Crystal & Symmetry & System & experiment & Theory & Remark & Result \\
\hline
BaMoO$_4$ (barium molybdate) & C2/c, #15 & arsenic-on-molybdenum substitution (As$_\text{Mo}$), 1 in 4 & undoped BaMoO4 (scheelite, I41/a): optical gap = 4.47 eV (powder, ball-milled 30 min at 850 rpm, crystallite size 27 nm, UV-Vis absorption) & LDA & - & calculated width of the largest electronic gap close to E$_F$ 3.764 eV; calculated energy gap between occupied and unoccupied states 0.000 eV \\
MnZrSe$_4$ & P2/m, #10 & - & - & r²SCAN+rVV10 & - & density of states at the Fermi energy 0.054 per eV per atom \\
Hf$_2$ZrN$_4$ & Cmcm, #63 & electrons & - & HSE06 with spin–orbit coupling & - & thermoelectric power at 600 K and a carrier density of 1e+18 cm⁻³ -535 μV K⁻¹; thermoelectric power at 600 K and a carrier density of 1e+19 cm⁻³ -343 μV K⁻¹; thermoelectric power at 600 K and a carrier density of 1e+20 cm⁻³ -157 μV K⁻¹; thermoelectric power at 600 K and a carrier density of 1e+21 cm⁻³ -39 μV K⁻¹ \\
La$_4$Ce$_3$AcN$_8$ & R-3m, #166 & - & - & r2SCAN & - & ΔE$_f$ -1.5 eV atom⁻¹ \\
Hf$_2$V$_3$FeC$_2$ & P4mm, #99 & - & - & r2SCAN & - & maximum local magnetic moment 2.09 Bohr magnetons; magnetic polarization J 0.00 T; abs((N_↑ − N_↓)/(N_↑ + N_↓)) at E$_F$ 0.00 % \\
Heusler Ru$_2$MnSi & - & - & - & PBEsol & - & current-weighted average electron MFP ⟨ℓ⟩ at 300 K 3.9 nm; absolute value of the transport spin polarization 0.0 % \\
ZrTiSe$_4$ & P2/m, #10 & -3% uniaxial strain along [010], other dimensions held & - & rVV10 & without LO-TO splitting & highest phonon wavenumber at q = 0 (without LO–TO splitting) 275 1/cm \\
Ag$_3$Sb$_3$O$_6$(PO$_4$)$_2$ & P2$_1$/c, #14 & - & - & r2SCAN & - & average Bader volume of Ag 18.2 Å³; average Bader volume of Sb 8.8 Å³; average Bader volume of P 2.8 Å³; average Bader volume of O 13.4 Å³ \\
CrTa2O5N & Pmn21 & - & - & r²SCAN+U & - & Pugh's ratio B/G 2.09; longitudinal sound velocity 6.85 km/s; speed of sound (transverse waves) 3.70 km/s; mean sound speed 4.13 km/s; Debye temperature θ$_D$ 549 K; lower limit of lattice thermal conductivity 1.6 W m⁻¹ K⁻¹ \\
barite-type rubidium perchlorate & - & - & - & r²SCAN shifted to the HSE06 gap & - & direct absorption onset at α = 1 μm⁻¹ 8.87 eV; calculated absorption onset relative to the band gap 1.01 eV; direct absorption onset at α = 10 μm⁻¹ 9.21 eV; absorption coefficient at 589 nm from direct transitions 0.00 per μm; limiting efficiency of a 0.5-micrometre-thick solar cell based on the direct absorption spectrum 0.0 % \\
chalcopyrite copper gallium disulfide & - & - & band gap = 2.33 eV & DD-r²SCANH with spin-orbit coupling & - & calculated band gap 2.2 eV \\
Co$_3$Ni$_3$In$_2$ & R3m, #160 & - & - & PBEsol & - & density of states within about 0.2 eV of the Fermi energy 1.490 states/eV per atom; spin polarization ratio near the Fermi energy -67.77 %; max. atomic spin moment m$_s$ 1.716 Bohr magnetons \\
NH$_4$Sn(C$_2$O$_4$)F & P2$_1$/c, #14 & - & - & r²SCAN+rVV10 & - & n(Sn 5p) per atom summed over filled states 1.1; Sn 5p-band center vs. VBM (occupied states) -3.41 eV; n(C 2p) per atom summed over filled states 1.9; C 2p-band center vs. VBM (occupied states) -7.08 eV; n(O 2p) per atom summed over filled states 4.7; O 2p-band center vs. VBM (occupied states) -4.07 eV \\
NiSi (nickel monosilicide) & C2, #5 & - & NiSi (Pnma): volume = 12.10 Å³/atom (diffraction) & r2SCAN & - & mean atomic volume 11 Å³ per atom \\
MgPtCuAl & F-43m & - & - & r2SCAN & metallic, and in good metals electrons carry most of the heat & κ$_{el}$ at 300 K from the Wiedemann–Franz relation 110 W m⁻¹ K⁻¹; Pugh's ratio B/G 2.78; longitudinal sound velocity 4.77 km/s; speed of sound (transverse waves) 2.35 km/s; mean sound speed 2.64 km/s; Debye temperature θ$_D$ 323 K; lower limit of lattice thermal conductivity 0.89 W m⁻¹ K⁻¹ \\
Fm-3m Au(111) on Pmn21 Cu2HgSiSe4(010) & - & - & - & r²SCAN+rVV10 with HSE06 band edges & this method failed a lab check: a barrier's change between two metals on one substrate & Schottky barrier height for electrons 0.171 eV; Schottky barrier height for holes 0.869 eV \\